Simulation summary

Calculations on Ag2HfS3 (space group No. 64) with DFT (r2SCAN) yield a vibrational entropy (50 K) of 44.4 J/(mol K), a vibrational entropy (100 K) of 97.2 J/(mol K), a vibrational entropy (200 K) of 177.0 J/(mol K), a vibrational entropy (298 K) of 231.0 J/(mol K), a vibrational entropy (600 K) of 331.8 J/(mol K) and a vibrational entropy (1000 K) of 407.4 J/(mol K).

With r2SCAN+rVV10, we obtain for indium(II) telluride-II (InTe) a vibrational entropy (50 K) of 20.8 J/(mol K), a vibrational entropy (100 K) of 47.8 J/(mol K), a vibrational entropy (200 K) of 80.0 J/(mol K), a vibrational entropy (298 K) of 99.6 J/(mol K), a vibrational entropy (600 K) of 134.2 J/(mol K) and a vibrational entropy (1000 K) of 159.6 J/(mol K). As measured, InTe (I4/mcm) has a standard entropy of 102 J/(mol K) (298.15 K, adiabatic calorimetry).

Calculations on Ag2ScAlSe4 (space group No. 31) with r2SCAN+rVV10 yield a vibrational entropy (50 K) of 68.8 J/(mol K), a vibrational entropy (100 K) of 144.0 J/(mol K), a vibrational entropy (200 K) of 252.0 J/(mol K), a vibrational entropy (298 K) of 324.0 J/(mol K), a vibrational entropy (600 K) of 458.4 J/(mol K) and a vibrational entropy (1000 K) of 559.2 J/(mol K).

With DFT (r2SCAN), we obtain for BiMgVO5 (space group No. 14) a vibrational entropy (50 K) of 13.6 J/(mol K), a vibrational entropy (100 K) of 44.8 J/(mol K), a vibrational entropy (200 K) of 109.6 J/(mol K), a vibrational entropy (298 K) of 164.8 J/(mol K), a vibrational entropy (600 K) of 282.4 J/(mol K) and a vibrational entropy (1000 K) of 379.2 J/(mol K).